Computed values

Calculations on wurtzite BeO (space group P63mc) with revPBE+D3 yield a highest Γ phonon frequency (with NAC) of 1100 cm^-1. When it is measured, the zone-centre LO phonon is 1085 cm⁻¹ (wurtzite, single crystal, A1).

Calculations on AgHg2BSe4 (space group I-4) (biaxial ε_∥ = +1.6%, (001) plane) with r2SCAN (remark: doubtful: the gap is so narrow that the bands may be crossed or inverted) yield a calculated E_g^dir of 0.035 eV.

With r2SCAN, we obtain for low-temperature LiGaSi2O6 clinopyroxene a mean atomic volume of 10 Å³ per atom. Experiment gives it a volume of 10.08 Å³/atom (273 K, diffraction).

Calculations on AuI (space group Cmme) with r2SCAN+SOC yield a spin-splitting energy ΔE (VB) of 0.00 meV, a valence-band spin-splitting coefficient α of 0.00 eV Å, a spin splitting of the conduction band of 0.00 meV and a SOC-induced spin-splitting parameter α (conduction band) of 0.00 eV Å.

With HSEsol, we obtain for TaMoC2 (space group P-6m2) a calculated energy band gap of 0.0 eV.

Calculations on Ga4Al2SbAs5 (space group C2) with PET-MAD-S 1.6 (machine-learned potential) (remark: doubtful: the cell and its end members may not have kept one structure) yield an E_mix (ref. Ga2AlSb3 and Ga2AlAs3, both F222) of 14.98 meV/atom.

Calculations on C18H10F2N2O4 (space group P-1) with r2SCAN+rVV10 yield an electron effective mass at 15° from [111] of 4.1 m₀ and a conduction-band effective mass at 22° from the a axis of 9.6 m₀.

With r2SCAN+U+rVV10, we obtain for MoS2Br12 (space group C2/m) a mean atomic volume of 36 Å³ per atom.

With MN15, we obtain for Ge5Se3Te2 (space group C2/m) (under 1.5 GPa pressure) a calculated E_g^dir of 1.477 eV.

With optB86b-vdW, we obtain for InAl2AsSb2 (space group P3m1) a mean atomic volume of 29 Å³ per atom.

Calculations on the (Al_{Hf}–Y_{Hf}) defect complex in HfZrO4 (space group Pc) (compositionally ordered alloy) with r2SCAN yield a metastable (-2/-1) level relative to the valence band maximum of 0.62 eV.

With r2SCAN+rVV10, we obtain for Tl2CeNp2S6 (space group C2/m) a per-atom electron population of the occupied Tl(6s) states of 1.9, a thallium 6s band centre (filled states only, valence band top at zero) of -4.74 eV, a per-atom electron population of the occupied Tl(6p) states of 0.9, a per-atom electron population of the occupied Ce(5d) states of 2.0, a per-atom electron population of the occupied Ce(4f) states of 1.1 and a cerium 4f band centre (filled states only, valence band top at zero) of -0.90 eV.

Calculations on Ba3AlF9 (space group Pnma) with r2SCAN yield a distance to the convex hull of 8 meV/atom, a crystal binding energy relative to isolated atoms of 5.48 eV per atom and a density ρ of 4.89 g/cm^3.

Calculations on Cs5K24 (space group I-43m) with r2SCAN yield a mean atomic volume of 84 Å³ per atom.

With r2SCAN, we obtain for Ag2ZnSiTeS3 (space group Cm) a bulk modulus of 60 GPa.

Calculations on Mg2NiWO6 (space group P21/c) with r2SCAN+U yield a shear modulus G of 84.2 GPa, an elastic modulus of 216 GPa, a transverse contraction ratio of 0.28, a density ρ of 6.34 g/cm^3, a B of 164 GPa and a Ranganathan–Ostoja-Starzewski anisotropy index of 0.11.

Calculations on Nb_{i} in Li8Nb2O9 (space group P-1) with HSE06 yield a (+1/+2) level relative to the valence band maximum of 3.95 eV, a (+1/+2) level's depth below the conduction band minimum of 0.99 eV, a (0/+1) level relative to the valence band maximum of 4.27 eV and a (0/+1) level's depth below the conduction band minimum of 0.66 eV.

Calculations on the 193Ir Mössbauer spectrum of Rb4IrSbCl12 (space group P4/mmm) with r2SCAN+rVV10 yield an Ir IS vs. Ir metal of -1.72 mm/s.

With r2SCAN, we obtain for Co3Ga2SnGe (space group C2/c) (treated as non-magnetic) a unit-cell parameter a of 5.802 Å, a unit-cell edge length b of 11.66 Å, a c of 5.731 Å, a density ρ of 8.697 g/cm^3 and an average nearest-neighbor distance ⟨d_NN⟩ of 2.412 Å.

With r2SCAN+rVV10, we obtain for amorphous Nb50La35Hf15 oxide (remark: a learned potential made the glass; this method failed its lab check; its conductivities tend to be low) an Allen-Feldman thermal conductivity at 600 K of 0.851 W/mK.

With HSE06, we obtain for Mo2NiGa (space group F-43m) (in the Fe2NiGa lattice) a net spin moment of 0.3 Bohr magnetons per atom.

With r2SCAN, we obtain for Y2Ni4ZnSn3 (space group P-4m2) a DOS at E_F of 0.63 per eV per atom.

With r2SCAN, we obtain for Cs3BaBiZrTe3 (space group P21/c) a density ρ of 4.33 g/cm^3, a ΔE vs. competing phases of 98 meV/atom and a crystal binding energy relative to isolated atoms of 3.29 eV per atom.

Calculations on FeWN2 (space group P63/mmc) with HSE06 yield a largest principal hole effective mass of 7.4 m₀.